Ba₂PtTe (space group R3̄m) by derived from perturbation theory for the dielectric response (r2SCAN) => maximum principal refractive index n_max 2.82, mean Born effective charge Z* of platinum -2.25 e
WO₃ (space group R3c) by DFT (LDA) => calculated E_gap 1.85 eV [observed: WO3 (phase not stated): band gap 2.7 eV (indirect, approximate)]
NaCa₄ (space group P6₃/mmc) by r2SCAN+rVV10 => ρ 1.45 g/cm3, cohesive energy (E_coh) 1.97 eV/atom
YLuNi₂Sb₂ (space group P4̄m2) by DFT-PBEsol => calculated E_gap 0.24 eV
Mn₆Co₂N (space group I4/mmm) by DFT-r2SCAN => atomic volume 12.2 Å^3/atom
CrPSe₃ (space group R3̄) by r2SCAN+rVV10 => site magnetic moment (max.) 2.92 μ_B, saturation magnetisation μ_0M_s 0.31 T, Fermi-level spin polarization magnitude 38 %, energy by which FM order is favored over the best competing order 5 meV per magnetic atom [observed: CrPSe3 (C2/m): ordered moment 3.2 μB (for Cr, 25 K, neutron powder diffraction)]
U₂Nb (space group P6/mmm) by DFT-r2SCAN => atomic volume 19.0 Å^3/atom
HoTaB4 (space group P6/mmm) by DFT-r2SCAN => formation energy per atom -0.82 eV/atom
Sc₂RuTl (space group P4/mmm) by r2SCAN+rVV10 => atomic volume 19.4 Å^3/atom
CaTl (space group R3̄m) by DFT-PBEsol => calculated E_gap 0.00 eV
KLuTa₂O₇ (space group I4̄m2) by DFT-HSE06 => formation energy per atom -3.03 eV/atom
Cs₃LiVS₅ (space group C2/m) by DFT-PBE => ρ 2.94 g/cm3, decomposition energy (negative if stable) 27 meV atom⁻¹, cohesive energy (E_coh) 3.62 eV/atom
KAlS₂ (space group I4̄) by r2SCAN+rVV10 => atomic volume 24.4 Å^3/atom
Pd₂Cu₂Zn₃Sn (space group R3̄m) by DFT-PBEsol => atomic volume 14.2 Å^3/atom
Sr₂Mg₃Ag (space group R3̄m), wavelength: 300, thickness: 10 by DFT-PBE => CIELAB chroma 16, solar-weighted absorptance of a planar surface 23 %, T_vis (10 nm film) 52 %, photon-energy span of the hyperbolic band 0.00 eV
Ga4B9N9Se4 (space group R-3m) by r2SCAN+rVV10 => ρ 3.73 g/cm3, decomposition energy (negative if stable) 7 meV atom⁻¹, cohesive energy (E_coh) 5.90 eV/atom
NbNi₆Sb (space group P6̄m2) by DFT-PBEsol => electron-phonon resistivity at 300 K 36.6 μΩ cm
TiNiSi (space group F4̄3m), uniaxial strain ε = +0.8% along [111] by DFT-PBEsol => energy relative to the unstrained structure 0.600 meV atom⁻¹, uniaxial stress σ (positive in tension) 2.135 GPa
Si₄B₂As₄O₁₇ (space group Cm) by DFT-HSE06 => calculated E_gap 5.37 eV
Ti₄PtBi₂ (space group I4/mcm) by DFT-r2SCAN => ρ 9.25 g/cm3, cohesive energy (E_coh) 4.62 eV/atom, density of states at the Fermi level 0.54 per eV per atom
PrPd2Hg4Tl3 (space group I-4m2) by DFT-PBEsol (remark: 4f moments left out) => magnetic moment 0.00 μ_B/atom
LaCd₂SbO₆ (space group R3) by DFT-r2SCAN => ρ 7.15 g/cm3, decomposition energy (negative if stable) 55 meV atom⁻¹, cohesive energy (E_coh) 4.60 eV/atom
zinc-blende ZnSe (space group F-43m) by PET-OMat-S (machine-learned potential) => average κ_L at 300 K 15.65 W/m·K, Tr(κ_L)/3 at 300 K with zero isotopic mass variance 16.47 W/m·K [observed: thermal conductivity 19 W/(m K) (sphalerite)]
CuCrP₂S₆ (space group Cc) by DFT-PBE => energy of the lowest non-altermagnetic order relative to the lowest altermagnetic order 0.1 meV per magnetic atom, mean altermagnetic band splitting 0.005 eV, maximum altermagnetic spin splitting 0.05 eV